{"compound": "Ce₃CaP₄", "space_group": "Cmmm", "method": "r²SCAN", "energy above hull [meV/atom]": 5, "cohesive energy [eV/atom]": 5.09, "states at Fermi level [per eV per atom]": 1.50, "unenhanced Sommerfeld coefficient [mJ/(mol K²)]": 28.24, "density [g/cm³]": 4.76}
{"compound": "karrooite (Ti₂MgO₅)", "space_group": "Cmcm", "method": "r²SCAN", "vibrational entropy (50 K) [J/(mol K)]": 3.2, "vibrational entropy (100 K) [J/(mol K)]": 21.6, "vibrational entropy (200 K) [J/(mol K)]": 75.2, "vibrational entropy (298 K) [J/(mol K)]": 126.4, "vibrational entropy (600 K) [J/(mol K)]": 243.2, "vibrational entropy (1000 K) [J/(mol K)]": 339.2, "expt.": "standard entropy 125 J/(mol K) (polycrystal, 298 K, PPMS calorimetry 2-300 K)"}
{"compound": "GaZnCo₂", "space_group": "P4/mmm", "method": "r²SCAN", "energy above hull [meV/atom]": 57, "cohesive energy [eV/atom]": 3.51, "states at Fermi level [per eV per atom]": 0.53, "unenhanced Sommerfeld coefficient [mJ/(mol K²)]": 5.00, "density [g/cm³]": 8.93}
{"compound": "Ga₃Mn₂", "space_group": "P3̄m1", "system": "-3.6% biaxial (0001) strain at constant perpendicular cell length", "method": "PBEsol+DMFT", "electronic heat capacity coefficient γ [mJ/(mol K²)]": 79.70}
{"compound": "Ni₃Pt(1 0 0) surface", "space_group": "I4/mmm", "system": "3.6 Å thick", "method": "PBEsol+DMFT", "electronic heat capacity coefficient γ [mJ/(mol K²)]": 177.08}
{"compound": "Ni₂YSrP₂", "space_group": "P6₃/mmc", "method": "r²SCAN", "energy above hull [meV/atom]": 14, "cohesive energy [eV/atom]": 4.82, "states at Fermi level [per eV per atom]": 0.30, "unenhanced Sommerfeld coefficient [mJ/(mol K²)]": 4.20, "density [g/cm³]": 5.39}
{"compound": "Li2MnTiSe4", "space_group": "P2/m", "method": "r²SCAN", "energy above hull [meV/atom]": 17, "cohesive energy [eV/atom]": 3.89, "states at Fermi level [per eV per atom]": 0.15, "unenhanced Sommerfeld coefficient [mJ/(mol K²)]": 2.88, "density [g/cm³]": 4.66}
{"compound": "Al₄Fe₈U", "space_group": "I4/mmm", "method": "r²SCAN", "energy above hull [meV/atom]": 83, "cohesive energy [eV/atom]": 4.53, "states at Fermi level [per eV per atom]": 0.58, "unenhanced Sommerfeld coefficient [mJ/(mol K²)]": 17.8, "density [g/cm³]": 7.29, "formation energy with spin-orbit coupling [eV/atom]": -0.139}